| crystal | symmetry | method | remark | ΔEf [eV/atom] | observed |
|---|---|---|---|---|---|
| Bi2ReO6 | No. 41 | r²SCAN | - | -1.54 | - |
| Mg3Zr12Zn | P4/mmm | r²SCAN | - | 0.01 | - |
| LaAu3 | No. 194 | r²SCAN | - | -0.74 | - |
| Mg2TeS | No. 156 | r2SCAN+rVV10 | - | -1.27 | - |
| cupric bisulfate | No. 14 | r2SCAN+U | - | -1.30 | - |
| Tl2Tm2PaSe6 | No. 12 | r2SCAN+rVV10 | - | -1.58 | - |
| TiZrSn2Sb2 | No. 99 | DFT-LDA | doubtful: it includes the strain energy of another functional's geometry | -0.44 | - |
| Nb4Te5S3 | No. 8 | r2SCAN+D3(BJ) | - | -0.78 | - |
| RbSnInBr4Cl2 | No. 5 | PET-MAD-S 1.6 (machine-learned potential) | - | -1.37 | - |
| Ba2Mg3Al | No. 166 | HSE | - | -0.11 | - |
| spinel zinc iron oxide | No. 227 | r2SCAN+D3 | - | -1.65 | formation enthalpy -1.759 eV/atom (298.15 K, assessed experimental thermochemistry) |
| MgYPdRh | No. 216 | GGA-PBEsol | - | -0.70 | - |
| Na2Sn3O7 | No. 62 | r²SCAN | - | -1.85 | - |
| Cu2BeSiTe4 | I-42m | HSEsol | - | -0.25 | - |
| MgHg4Se5 | No. 119 | BEEF-vdW | doubtful: it includes the strain energy of another functional's geometry | -0.30 | - |
| LaRh2Si2N | No. 139 | r²SCAN | - | -1.26 | - |
| Cu3Pt9Al4 | No. 38 | SevenNet-l3i5 (machine-learned potential) | - | -0.67 | - |
| ScTaRu2 | No. 225 | r²SCAN | - | -0.68 | - |
| SrK6F8 | No. 148 | GGA-PBEsol | - | -2.86 | - |
| La2Mn2Si2N | No. 12 | r²SCAN | - | -0.85 | - |
| In3AsS3 | Cm | vdW-DF-cx | doubtful: it includes the strain energy of another functional's geometry | -0.47 | - |
| Zr6AlP2 | No. 189 | r²SCAN | - | -0.88 | - |
| Mo2NbRu2Cu | No. 99 | WC | doubtful: it includes the strain energy of another functional's geometry | 0.09 | - |
| Heusler FeCo2Sn | Fm-3m | PET-OMat-S (machine-learned potential) | - | -0.02 | - |
| MgBeHg2Te4 | I-42m | r²SCAN | - | -0.46 | - |
| GaGeO2 | No. 160 | r²SCAN | - | -1.46 | - |
| Nb2V3Mn | No. 194 | r²SCAN | - | -0.09 | - |
| RuGe63 | No. 215 | r²SCAN | - | 0.02 | - |
| Sc2ON | No. 15 | r²SCAN | - | -2.77 | - |
| Sn8GaN4 | No. 87 | GGA-PBEsol | - | 0.18 | - |
| V3AsN | No. 63 | r²SCAN | - | -0.86 | - |
| CaPd4Ga6 | P-6m2 | r²SCAN | - | -0.60 | - |